crystal	space group	system	functional	remark	result	measured
ZrBe2	P6/mmm	-	DFT (PBE)	-	calculated density 4.44 g cm⁻³; formation energy with respect to competing phases 28 meV per atom; cohesive energy E_c 4.72 eV atom⁻¹; density of states at the Fermi level 0.62 per eV per atom	density = 4.429 g/cm³ (X-ray density)
Na2HgI4	P-4m2	-	hybrid DFT (HSE06)	-	calculated lowest direct bandgap 2.16 eV; calculated density 3.93 g cm⁻³; formation energy with respect to competing phases 113 meV per atom	-
Na2PbSnO4	P2/c	-	DFT (r2SCAN)	-	net magnetization 0.00 Bohr magnetons per atom	-
Na4ZnPCl3	P4/nmm	-	r²SCAN+rVV10	-	E_f -1.59 eV atom⁻¹	-
InAlN2	R-3m	+2% biaxial (0001) strain at constant perpendicular cell length	DFT (PBEsol)	-	nearest-neighbor distance averaged over all atoms 2.170 Å; minimum first-shell distance around Al 2.122 Å; longest Al bond length in the first coordination shell 2.122 Å	-
MnRhGe	Ima2	-	DFT (r2SCAN)	-	cell volume per atom 14.7 Å3/atom	volume = 14.71 Å³/atom (diffraction)
layered LiRhO2	-	+1.6% strain along [11-20], no Poisson relaxation	DFT (PBEsol)	without LO-TO splitting	ω_max(Γ) 499 cm^-1	-
SrCaF4	P4/mmm	-	DFT (r2SCAN)	-	calculated density 3.81 g cm⁻³; formation energy with respect to competing phases 16 meV per atom; cohesive energy E_c 5.46 eV atom⁻¹	-
Ce3Tl5	Cmcm	-	DFT (r2SCAN)	-	maximum local magnetic moment 1.08 μB; J_s 0.05 T; abs(P(E_F)) 6 %; E(lowest non-FM order) − E(FM) -9 meV per magnetic atom	-
InAs	-	(110) film, about 11 Å thick, with Sb for the outermost As	SCAN	-	electron affinity χ 4.02 eV	-
NiCu2Al	F-43m	-	PET-OMat-S (machine-learned potential)	-	frequency of the lowest Γ-point optical mode (negative values denote imaginary frequencies) 167.2 cm^-1	-
zinc-blende boron nitride	-	-	DFT (PBE)	-	speed of sound (longitudinal, polycrystalline) 15.98 km s⁻¹; S-wave velocity of the polycrystalline material 10.51 km s⁻¹; Debye temperature derived from elastic moduli 1890 K	longitudinal speed of sound = 16000 m/s (zinc blende, orientational average, inelastic X-ray scattering), transverse speed of sound = 10780 m/s (zinc blende, average calculated from measured elastic moduli), Debye temperature = 1730 K (cubic, zinc blende)
SrAg2Si2	I4/mmm	-	DFT (r2SCAN)	-	calculated density 5.91 g cm⁻³; formation energy with respect to competing phases 9 meV per atom; cohesive energy E_c 3.68 eV atom⁻¹; density of states at the Fermi level 0.28 per eV per atom	density = 5.94 g/cm³ (ThCr2Si2 type, X-ray density, X-ray diffraction)
yttrium iodide (YI3)	R-3	-	hybrid DFT (HSE06)	-	calculated E_g 3.69 eV	-
Mn2AuZn	Fm-3m	double counting: fixed, kelvin: 600	PBEsol+DMFT at 600 K with a fixed double counting	-	magnetic-ion contribution to the states at the poorer edge of the DMFT gap (0 if there is no gap or a wide band sets it) 0.0 %	-
scandium oxysulfide (Sc2O2S)	P-3m1	-	LAK	-	calculated smallest vertical gap minus band gap with the Lebeda–Aschebrock–Kümmel (LAK) functional 0.92 eV	-